DFT results

Formula; Symmetry; Case; Functional; Remark; Result; measured
Li2CaGeSe4; No. 82; -; HSEsol; -; heat of formation -1.1 eV per atom; -
PtSeTe; No. 156; (11-20)-oriented surface, slab thickness = 7.8 Å; DFT (LDA); doubtful: it includes the strain energy of another functional's geometry; surface energy σ 1.1 J/m²; -
layered alpha-LiAlO2; -; uniaxially strained by -4.5% along [0001], zero transverse strain; RPBE; -; calculated smallest direct gap 6.782 eV; -
K2Si4O9; P63/m; -; hybrid DFT (HSE06); -; calculated direct band gap 7.00 eV; -
NaAg2SbS3; No. 9; -; r²SCAN+rVV10; -; "density 4.69 g/cm3; E_hull (compound itself excluded from the hull) 85 meV atom⁻¹; E_coh 3.21 eV per atom"; -
InTe; R3m; sheet, 1 layer; PBEsol+D3(BJ); -; cleaving energy 0.6 J/m²; -
Ti5AlSb2; No. 140; -; PBEsol+DMFT at 600 K with a fixed double counting; -; proportion of states on the magnetic ions at the poorer edge of the DMFT band gap, defined as 0 if the gap is absent or set by a broad band 0.0 %; -
Na2CuH4; No. 139; -; a learned potential, which relaxed it where DFT didn't; -; "equilibrium volume predicted by a machine-learned interatomic potential 10.07 Å³/atom; formation energy E_f from a purely MLIP-based relaxation -0.013 eV per atom; energy above the hull after geometry optimization with a machine-learning force field alone 147 meV atom⁻¹"; -
CuAu-I-type Ga2SbAs; -; -; hybrid DFT (HSE06); -; net magnetic moment μ 0.0 μ_B/atom; -
ThCo2Be2; No. 139; -; DFT-PBE; -; net magnetic moment μ 0.0 μ_B/atom; -
LaScN2; R-3m; -; derived from perturbation theory for the dielectric response (r²SCAN); -; "refractive index for light polarised along the slowest principal axis 3.71; maximum principal value of the scandium Born effective charge tensor 4.19 e"; -
RaSrI4; No. 123; -; r²SCAN+rVV10; -; net magnetic moment μ 0.0 μ_B/atom; -
CuAlTe2; No. 122; -; HSE06, on the structure from r²SCAN+rVV10, of the electrons alone, at long wavelengths; -; "HSE06 refractive index 2.794; optical birefringence from the HSE06 hybrid functional 0.002"; refractive index 3.3 (chalcopyrite)
Mn2FeSn; No. 11; -; DFT-PBE; -; "maximum magnetic moment on an individual atom 2.88 μ_B; volume magnetization μ_0M 0.26 T; magnitude of the spin polarization at the Fermi level 15 %; energy gain of the FM state over the most stable alternative spin configuration -13 meV per magnetic atom"; Mn2FeSn (alloy, P63/mmc): saturation moment per atom 1.045 μB (5 K, neutron powder diffraction)
SiAs2; No. 113; -; r²SCAN+rVV10; -; calculated isolated monolayer bandgap 1.90 eV; -
LiC; No. 71; ε_biax = -0.8% in the (001) plane; WC; -; atomic volume 11 Å³/atom; unstrained LiC (Immm): volume 11.99 Å³/atom (diffraction)
cubic antiperovskite K3OBr; -; -; r²SCAN+rVV10; -; net magnetic moment μ 0.0 μ_B/atom; -
RuAl (B2) for Al richness = 0.8; -; -; VASP (PBEsol); -; "fractional area of exposed {100} planes 92.3 %; work function variability 11 meV; avg. surface stress -1.67 N/m"; -
TlSbO4; I41md; -; r²SCAN+rVV10; -; atomic volume 13 Å³/atom; -
Cs2NaLaCl6; No. 123; at p = 2 GPa; TPSS; -; calculated band-gap energy 4.0 eV; -
TiBAsO6; No. 2; -; hybrid DFT (HSE06); -; heat of formation -2.2 eV per atom; -
β-NbON; -; -; G0W0 with the Wannier-Mott model (from r²SCAN); estimated for the indirect exciton, with the direct one at 2.57 eV, and with the binding by the Wannier-Mott model; calculated optical band gap (G0W0-BSE) 2.40 eV; NbON (P21/c): optical gap 2.1 eV (at an unstated temperature, on a film)
pyrite IrO2; -; ε_biax = +2% in the (111) plane; DFT-PBE; -; calculated band-gap energy 0.0 eV; unstrained IrO2 (rutile, P42/mnm): band gap 0 eV (metallic, no gap)
Mn5Co2Ga; No. 31; -; DFT (r2SCAN); -; "density 7.37 g/cm3; E_coh 3.67 eV per atom; DOS(E_F) 0.53 per eV per atom"; -
Fe3V2O8; No. 1; -; r²SCAN+U; -; "density 4.99 g/cm3; E_hull (compound itself excluded from the hull) 61 meV atom⁻¹"; -
CsHgO; No. 139; -; r²SCAN+rVV10; -; atomic volume 31 Å³/atom; -
BaMg2Bi2; No. 164; -; DFT-PBEsol; -; "unit-cell edge length a 4.852 Å; unit-cell parameter c 8.167 Å; density 6.023 g/cm3; avg. NN distance r_NN 3.069 Å"; a = 4.86, c = 8.22 Å (Al2CaSi2 type, X-ray diffraction), density 5.95 g/cm³ (Al2CaSi2 type, X-ray density)
Ti4Nb3Sn; No. 123; -; DFT-PBE; -; B_0 131 GPa; -
Na2CrReO6; No. 14; -; r²SCAN+U; -; "density 5.93 g/cm3; E_hull (compound itself excluded from the hull) 57 meV atom⁻¹"; -
Y3IrBr3; No. 11; -; r²SCAN+rVV10; -; "density 5.81 g/cm3; E_hull (compound itself excluded from the hull) -8 meV atom⁻¹; E_coh 5.16 eV per atom; DOS(E_F) 0.38 per eV per atom"; -
VW3N4; P-6m2; -; DFT (r2SCAN); -; softest optical mode frequency at q = 0 (negative if unstable) 81.19 cm^-1; -
GeMo2Si3N8; Pm; -; DFT (r2SCAN); -; atomic volume 11 Å³/atom; -